K2TlPO4 (Imm2, orthorhombic) | SCAN | formation energy per atom: -2.19 eV/atom
YZr2O5Cl (P21/c) | r²SCAN | formation energy per atom: -3.61 eV/atom
Sn4SbP2 (R-3m, rhombohedral) | r2SCAN+rVV10 | formation energy per atom: 0.01 eV/atom
Sc2AlNbO7 (C2/m), C2/m order with 0% unlike pairs | AM05 (remark: doubtful: it includes the strain energy of another functional's geometry) | formation energy per atom: -3.01 eV/atom
V5WRu4 (P4/mmm, tetragonal) | HSE | formation energy per atom: -0.34 eV/atom
CaB3O4(OH)3 (P21/c) | r2SCAN0 | formation energy per atom: -2.34 eV/atom
Mn2Ni3Al (P-3m1, trigonal) | r²SCAN | formation energy per atom: -0.42 eV/atom
Rb3MnCl5 (I4/mcm, tetragonal) | PET-OMat-S (machine-learned potential) | formation energy per atom: -1.86 eV/atom
Nb6CoRu5 (C2/m) | r²SCAN | formation energy per atom: -0.22 eV/atom
ordered Cd0.25Hg0.25Zn0.5S (Ama2, orthorhombic) | DFT-LDA (remark: doubtful: it includes the strain energy of another functional's geometry) | formation energy per atom: -0.67 eV/atom
Co3Sn2S2 (R-3m) | r²SCAN | formation energy per atom: -0.29 eV/atom
orthorhombic perovskite NaUO3 | r2SCAN+U | formation energy per atom: -3.12 eV/atom [measured: formation enthalpy = -1495 kJ/mol (at 298 K, by solution calorimetry)]